formula & symmetry & case & theory & remark & result & experiment \\
\hline
orthorhombic BaSi₂O₅ & - & - & r2SCAN+rVV10 & - & ε(0) 7.4 & static permittivity = 6.7 (polycrystal, 92% dense, Hakki-Coleman resonator) \\
body-centered cubic W (110) contact on t-ZrO₂ (100) & - & - & r2SCAN+rVV10 with HSE06 band edges & this method failed a lab check: a barrier's change between two metals on one substrate & n-type barrier height 1.31 eV; p-type barrier height 4.38 eV & - \\
InGa₂P₂Sb & Cm & - & MACE-MPA-0 (machine-learned potential) & - & G_Hill 28.69 GPa; Hill-averaged Young's modulus 74.18 GPa; largest normal-mode wavenumber at the simulation cell's Brillouin-zone center 325.8 cm-1; mixing enthalpy with respect to Cm Ga₃P₂Sb and Cm In₃P₂Sb 14.84 meV atom⁻¹; ν_H 0.293; calculated Vickers hardness (empirical relation) 4.332 GPa & - \\
ZnSnAs₂ & R3m & - & r2SCAN+rVV10 & - & formation enthalpy -0.21 eV atom⁻¹ & ZnSnAs2 (I-42d): formation enthalpy = -58.6 kJ/mol \\
Bi₂Si₃S₉ & P6₃/m & (101̄2)-oriented surface & r2SCAN+rVV10 & perhaps lowered by a distortion & surface formation energy 0.38 J m⁻² & - \\
C6H18O8P2Zn & C2/c & electrons & r2SCAN + SOC & - & absolute Seebeck coefficient S(T = 600 K) at doping level N = 1e+18 cm⁻³ -624 μV/K; absolute Seebeck coefficient S(T = 600 K) at doping level N = 1e+19 cm⁻³ -426 μV/K; absolute Seebeck coefficient S(T = 600 K) at doping level N = 1e+20 cm⁻³ -229 μV/K; absolute Seebeck coefficient S(T = 600 K) at doping level N = 1e+21 cm⁻³ -48 μV/K & - \\
ordered Ta₁.₅Nb₁.₅Ir & R32 & - & DFT (r2SCAN) & - & interband part of Im ε(ω) at a photon energy of 3 eV 19; interband part of Im ε(ω) at a photon energy of 5 eV 11 & - \\
SrNi2Zn2 & Fddd & - & DFT (r2SCAN) & - & width of the energy range where the principal components of Re ε differ in sign 0.00 eV; avg. Im ε_inter for λ from 800 to 2500 nm 37 & - \\
Na₂Mg₂Zr₈Cd₃N₄ & P3̄m1 & - & DFT (r2SCAN) & - & volume 19.4 Å³ per atom & - \\
LaScNi₂Ge₂ & P3̄m1 & - & DFT (r2SCAN) & - & electric field gradient V_zz at Ge 7.55 ×10²¹ V/m²; η of the EFG at Ge 0.00; magnitude of the Ge quadrupole coupling constant 35.8 MHz; Ge NQR frequency ν_NQR (highest line) 5.97 MHz & - \\
Sc3RhSi3 & Pnma & - & DFT (r2SCAN) & - & nearest-neighbour bond length d(Rh–Si) 2.38 angstrom; nearest-neighbour Si–Si distance 2.41 angstrom; nearest-neighbour bond length d(Sc–Si) 2.70 angstrom & - \\
Ti4InSiC2 & P-6m2 & (11-20) surface, 6.1 Å film & DFT (r2SCAN) & - & surface formation energy 2.35 J m⁻² & - \\
BaP₃ & C2/m & Ge at the P position (GeP), Wyckoff 4i, x = 0.41, y = 0, z = 0.02, growth conditions giving the defect its lowest formation energy & r2SCAN+rVV10 with HSE06 band edges & - & formation energy (E_F = E_g/2) 0.81 eV & - \\
Ti₂NbAlC₂ & P6₃mc & - & rev-vdW-DF2 & - & near-Fermi-level density of states (DOS, window half-width ≈ 0.4 eV) 0.349 states/eV per atom & - \\
LaRhGa₅ & P4/mmm & neutral La self-interstitial (Laᵢ), pure-element reservoirs, 28-atom supercell & DFT-PBEsol & - & E_f -1.66 eV & - \\
MgAl2S4 & R-3m & S on Al's site & hybrid DFT (HSE06) & - & E(−3/−2) - E_VBM 2.11 eV; E_CBM - E(−3/−2) 0.87 eV & - \\